When unstrained Hf2TlC (Cr2AlC type (H-phase), P63/mmc) is measured, a = 3.32, c = 14.63 Å. When unstrained Hf2TlC (M2AX (211 MAX phase), P63/mmc) is measured, the density is 13.65 g/cm³ (theoretical density from lattice parameters). We ran DFT (r2SCAN) on Hf2TlC MAX phase (uniaxial [0001] strain of -3%) and found that its cell parameter a is 3.349 Å, its unit-cell parameter c is 14.29 Å, its ρ is 13.72 g/cm³, its average nearest-neighbour interatomic distance is 2.468 Å, its smallest first-neighbour distance of hafnium is 2.267 Å and its distance from hafnium to the furthest atom in its first coordination sphere is 2.267 Å. We ran DFT (r2SCAN) on the point defect Li_{Sc} in rock-salt scandium monosulphide (with 25% lithium) and found that its cell parameter a is 5.199 Å, its average of the 6 shortest interatomic distances from the doping site is 2.600 Å and its change in average atomic volume is -1.039 %. Experimentally, SrAl4O7 (C2/c) has a = 13.039, b = 9.011, c = 5.536 Å (crystal structure refinement, on the paper's own axes). Experimentally, SrAl4O7 (β, orthorhombic, Cmme) has a density of 4.84 g/cm³ (single crystal, X-ray density, phase prepared at high pressure). We ran DFT (r2SCAN) on strontium dialuminate [C2/c, no. 15] ((001) plane strained biaxially by +1%) and found that its cell parameter a is 13.19 Å, its b-axis length is 9.120 Å, its unit-cell parameter c is 5.525 Å, its ρ is 3.207 g/cm³, its average nearest-neighbour interatomic distance is 1.815 Å and its smallest first-neighbour distance of strontium is 2.531 Å. In experiments on CeCoIn5 (P4/mmm), a = 4.62, c = 7.56 Å (powder X-ray diffraction). We ran revPBE+D3 on CeCoIn5 [P4/mmm, no. 123] and found that its cell parameter a is 4.563 Å and its unit-cell parameter c is 7.440 Å. We ran DFT (r2SCAN) on Pd substituting for Pt in Ta5VPt2 [P-4m2] (1 in 8) and found that its cell parameter a is 5.135 Å, its unit-cell parameter c is 5.077 Å, its average of the 12 shortest interatomic distances from the doping site is 2.863 Å and its change in average atomic volume is 0.005 %. We ran DFT (r2SCAN) on the point defect Ge_{Pb} (site 5 of 6) in Pb6S2Se3Te [Pm, no. 6] (1 in every 12 substituted) and found that its cell parameter a is 7.611 Å, its b-axis length is 4.336 Å, its unit-cell parameter c is 10.64 Å, its average of the 6 shortest interatomic distances from the doping site is 2.982 Å and its change in average atomic volume is -0.205 %. We ran DFT (r2SCAN) on Zn substituting for Al (3-fold site) in Ga2AlN2As [P3m1] (1 in 6) and found that its cell parameter a is 3.387 Å, its unit-cell parameter c is 17.31 Å, its average of the 3 shortest interatomic distances from the doping site is 2.162 Å and its change in average atomic volume is 0.140 %. When WInOBr4 [C2/m, no. 12] ((100) plane strained biaxially by -4.5%) is calculated with rev-vdW-DF2, the cell parameter a is 13.23 Å, the b-axis length is 3.637 Å, the unit-cell parameter c is 7.367 Å, the ρ is 6.198 g/cm³, the average nearest-neighbour interatomic distance is 2.422 Å and the smallest first-neighbour distance of tungsten is 1.818 Å.